Computed values

Crystal, Space group, System, observed, Functional, Remark, Computed energy gap [eV]
SrCa4O5, I4/m, -, -, HSE06, -, 5.17
NiCu2, P-3m1, -, -, HSE06, -, 0.00
PbGe2Si2, Imm2, -, -, HISS, doubtful, 0.46
RuTa3, Fm-3m, on the lattice of Ta3Nb, -, SCAN+rVV10, -, 0.00
NaFr4Cl5, R-3m, -, -, HSE06, -, 5.43
beryllium perrhenate, C2/m, -, -, vdW-DF3-opt2, -, 3.56
Li6Rb5B11O22, C2, on the r2SCAN structure, -, an optimally tuned hybrid with spin-orbit coupling, -, 8.32
rubidium hypophosphite, Pnma, -, -, r2SCAN, -, 5.78
Sn3Se4, C2/m, "(001) surface, 12.4 Å film", -, HSE06, -, 0.25
Ga4NP3, P3m1, at 3 GPa, -, sX-LDA, -, 0.00
Zn4ScY, C2/m, -, -, HSE06, -, 0.00
V3As2O9, P4bm, -, -, HSE06, -, 3.71
Ag4Cl3F2, C2/c, -, -, r2SCAN, -, 0.00
TlC3H2S, P-1, -, -, HSE06, -, 2.37
PaOSeI, R3m, -, -, r2SCAN+rVV10, -, 0.94
strontium stannate, Imma, "+3.6% uniaxial strain along [010], other dimensions held", "unstrained SrSnO3 (Pnma): band gap = 3.9 eV (powder, 295 K, UV-Vis-NIR reflectance)", GW (G0W0@PBEsol), -, 2.95